Simulation summary

- antifluorite Na2Se (Fm-3m), -3% uniaxial strain along [001]: rSCAN volume per atom 26 Å3/atom; vs measured: unstrained Na2Se (Fm-3m): volume = 26.31 Å³/atom (diffraction)
- GeSi3 (P-4m2), +3.6% biaxial strain in the (110) plane, other dimensions held: DFT (PBE) energy difference ΔE with respect to the unstrained lattice 30.50 meV per atom, mean in-plane stress (negative in compression) 5.911 GPa
- PbF2 (Fm-3m, #225): optB88-vdW conduction-band effective mass 0.68 m_0
- SnZnTe2 (P-6m2): HSE06@PBE computed minimum direct band gap 0.938 eV
- garnet-type {Ca7Lu5}[Mg3Sc3Al2](Si10Al2)O48 doped with Ce: VASP (LDA) host lattice parameter 11.898 Å, luminescence photon energy ħω_em 2.421 eV, vibrational linewidth at 300 K 230 meV
- Ta2MoN3 (P-6m2, #187): DFT-LDA (remark: doubtful: it includes the strain energy of another functional's geometry) ΔHf -1.3 eV per atom
- ScMo3C4 (Pm-3m, #221): DFT (PBE) magnetic moment 0.0 μB per atom
- Sc2InCl2F5 (I4/mmm, #139): r2SCAN+rVV10 magnetic moment 0.0 μB per atom
- PdRh (P4/mmm, #123): r2SCAN+rVV10 volume per atom 14 Å3/atom
- Ga2In2AsSb3 (Pm), -3% biaxial strain in the (100) plane: PET-OMat-S+D3(BJ) (machine-learned potential) volume per atom 29 Å3/atom
- rorisite (CaFCl) (P4/nmm), +3% biaxial strain in the (001) plane: DFT (PBEsol) conduction-band effective mass 0.64 m_0
- K3AlAs2O6 (P-3m1, #164): HSE06 hybrid DFT computed band gap 4.5 eV
- Na3NiF6 (P-1, #2): r2SCAN+U calculated density 3.32 g/cm³
- MnPtTeSe (Pmma), 1 + 1 superlattice: HSE06 hybrid DFT (remark: not the ground state) maximum site-projected spin moment 4.166 μB
- NaAg2PO4 (I-42m, #121): r2SCAN meta-GGA volume per atom 14 Å3/atom
- BiCl3 (Pnma, #62): HSE06 hybrid DFT computed minimum direct energy gap 4.53 eV
- TiAgAl2 (I-4m2, #119): r2SCAN meta-GGA volume per atom 16 Å3/atom
- LaInF6 (C2): r2SCAN meta-GGA volume per atom 13 Å3/atom
- (110) cubic inverse perovskite Ca3SiO surface, another termination: DFT (PBE) E_surf 1.3 J/m²
- EuGd2O4 (Cmcm): DFT (PBE) maximum atomic magnetic moment μ_max 6.75 μB, saturation magnetic polarisation Js 0.00 T, magnitude of the spin polarisation P at the Fermi energy 0.0 %; vs measured: EuGd2O4 (Pnma): saturation moment per atom = 3 μB (powder, in a saturating field, DC magnetization down to 2 K)
- Na2SrTiSe4 (Fddd): DFT (PBE) magnetic moment 0.0 μB per atom
- BeThN2 (R-3m): PBEsol, harmonic softest optical mode frequency at q = 0 in GGA-PBEsol (negative if unstable) 243 cm-1, PBEsol maximum zone-center phonon frequency without the nonanalytic term 1247 cm-1, lowest cell-doubling zone-boundary phonon frequency from PBEsol (imaginary frequencies given as negative) 33 cm-1, largest imaginary phonon frequency from PBEsol (shown as negative, 0 if none) 0 cm-1, maximum phonon frequency (PBEsol) 1356 cm-1, average phonon wavenumber in GGA-PBEsol 407 cm-1
- AcPdGe (P-6m2, #187): r2SCAN meta-GGA computed band gap 0.0 eV
- (21-30) BaNbS3 surface (P6_3/mmc, #194): r2SCAN meta-GGA E_surf 0.3 J/m²
- Ca4SeO3 (Pm-3m): PET-OMAD-S (machine-learned potential) Debye characteristic temperature from elastic data 521.0 K
- rock-salt HfN (Fm-3m), -0.8% uniaxial strain along [110]: PET-OMat-S (machine-learned potential) volume per atom 12 Å3/atom; vs measured: unstrained HfN (Fm-3m): volume = 11.53 Å³/atom (diffraction)
- delafossite CuInO2: HSE06 hybrid DFT computed band gap 1.7 eV
- SrAuAl (P2_13, #198): r2SCAN meta-GGA computed band gap 0.0 eV
- K2Li2SiSe4 (Ibam, #72): r2SCAN meta-GGA magnetic moment 0.0 μB per atom
- AgCl6 (R-3, #148): DFT (PBE) calculated density 1.56 g/cm³, energy above the convex hull of competing phases 137 meV per atom, E_coh per atom 1.61 eV per atom, density of states at the Fermi level 0.39 per eV per atom
- Li4Re4O8BrF15 (Pm, #6): r2SCAN+rVV10 calculated density 4.94 g/cm³, energy above the convex hull of competing phases 32 meV per atom, E_coh per atom 4.67 eV per atom
- Li2SrBi2 (I4/mmm, #139): r2SCAN meta-GGA calculated density 6.25 g/cm³, E_coh per atom 2.64 eV per atom, density of states at the Fermi level 0.21 per eV per atom